Calculated properties

| crystal | space group | system | experiment | method | remark | ω_max(Γ) [cm⁻¹] |
|---|---|---|---|---|---|---|
| AgHI₂ | No. 140 | on the lattice of KHI2 | - | DFT (PBEsol) | without LO-TO splitting | 653 |
| AgH₄MoNSe₄ | No. 82 | - | - | PET-OMAD-S+D3(BJ) (machine-learned potential) | without LO-TO splitting | 3201 |
| 2H-SiC | P63mc | +1% uniaxial strain along [11-20] | unstrained SiC (3C (zinc blende), F-43m): highest zone-centre phonon 797.5 cm⁻¹ (292 K, FTIR reflectance) | DFT (PBEsol) | without LO-TO splitting | 826 |
| Zr₄AlN₃ | No. 221 | - | - | MACE-MPA-0 (machine-learned potential) | without LO-TO splitting | 527 |
| NaScTe₂ | No. 164 | - | - | DFT (PBEsol) | without LO-TO splitting | 257 |
| CrB-type NbB | - | +4.5% shear strain between [001] and [010] | - | hybrid DFT (HSE06) | without LO-TO splitting | 652 |
| ordered Ge₀.₂₅Si₀.₇₅ | No. 115 | - | Ge0.25Si0.75 (diamond-type random alloy, Fd-3m): highest zone-centre phonon 502 cm⁻¹ (film, 300 K, Raman scattering) | DFT (PBEsol) | without LO-TO splitting | 487 |
| ZnBe2S2Se | C222 | - | - | DFT (PBEsol) | without LO-TO splitting | 594 |
| Hg₃PtSn₈ | No. 221 | - | - | DFT (PBEsol) | without LO-TO splitting | 135 |
| perovskite KCuF3 | I4/mcm | - | - | r2SCAN+D4 | without LO-TO splitting | 499 |
| cubic RbClO₄ | No. 216 | - | - | DFT (r2SCAN) | has imaginary modes; without LO-TO splitting | 1104 |
| NiCoP₄O₁₂ | No. 15 | - | - | r2SCAN+U | without LO-TO splitting | 1340 |
| MnCrTi(PO₄)₃ | No. 161 | - | - | r2SCAN+U | without LO-TO splitting | 1245 |
| CsScSeTe | R3m | - | - | DFT (PBEsol) | without LO-TO splitting | 250 |
| ZrSn | No. 63 | - | - | DFT (PBEsol) | without LO-TO splitting | 218 |
| Mg₂InPN₄ | No. 31 | - | - | DFT (PBEsol) | without LO-TO splitting | 900 |